DFT results

We ran r²SCAN on rhombohedral Zn3Cd2Ir (R-3m) and found that its density ρ is 10.59 g/cm³, its E_coh per atom is 2.45 eV per atom and its total DOS at the Fermi energy is 0.358 per eV per atom.
When Nb2Ni3Ga (P63/mmc) is calculated with r²SCAN, the density ρ is 8.96 g/cm³, the E_coh per atom is 5.28 eV per atom and the total DOS at the Fermi energy is 0.90 per eV per atom.
We ran r2SCAN+rVV10 on rhombohedral C (R-3m) and found that its atomic volume is 9 Å3/atom. In experiments on C (Fd-3m), the volume is 5.67 Å³/atom (diffraction).
When cubic PtHfSi (F-43m) is calculated with SevenNet-l3i5 (machine-learned potential) (remark: without LO-TO splitting), the top zone-centre optical mode is 232 cm⁻¹.
When cubic ReTiHf2 (Fm-3m) is calculated with r2SCAN+rVV10, the density ρ is 13.43 g/cm³, the E_coh per atom is 6.75 eV per atom and the total DOS at the Fermi energy is 0.94 per eV per atom.
When cubic TaK2SbO6 (Fm-3m) (compare: mixture) is calculated with PBEsol against the same mixture, the energy above the competing phase assemblage at the GGA-PBEsol level is 19 meV/atom.
When trigonal AgRhRu2 (P3m1) is calculated with PET-OMat-S (machine-learned potential), the formation energy per atom is 0.2 eV per atom.
When tetragonal Sn3AuLa (I4mm) is calculated with r²SCAN, the density ρ is 8.48 g/cm³, the energy above the lowest-energy combination of other phases is 145 meV/atom, the E_coh per atom is 3.86 eV per atom and the total DOS at the Fermi energy is 0.41 per eV per atom.
When Ni3TeO6 (R3) is calculated with PBEsol (remark: not the ground state), the lowest ω_opt(Γ) (< 0 if imaginary) is 160.1 cm⁻¹.
When alpha-GeTe (R3m) is calculated with PBEsol, the C33 is 56.85 GPa, the C44 is 41.54 GPa, the Poisson's ratio (Hill) is 0.198, the polycrystalline longitudinal sound velocity is 3.740 km/s, the polycrystalline transverse sound velocity is 2.296 km/s and the ΘD (elastic) is 254.2 K. As measured, it has a Poisson's ratio of 0.27 (resonant ultrasound spectroscopy at room temperature), a longitudinal speed of sound of 3.3 km/s (polycrystal, resonant ultrasound spectroscopy), a transverse speed of sound of 1.74 km/s (polycrystal, 300 K, resonant ultrasound) and a Debye temperature of 166 K (calorimetric, low-temperature limit).
When Ni2Lu Laves phase (Fd-3m) is calculated with MACE-MPA-0 (machine-learned potential), the atomic volume is 15 Å3/atom. In experiments on it, the volume is 14.81 Å³/atom (diffraction).
We ran PET-MAD-S 1.6 (machine-learned potential) on cubic Nb2TaTi (Fm-3m) (remark: without LO-TO splitting) and found that its top zone-centre optical mode is 212 cm⁻¹.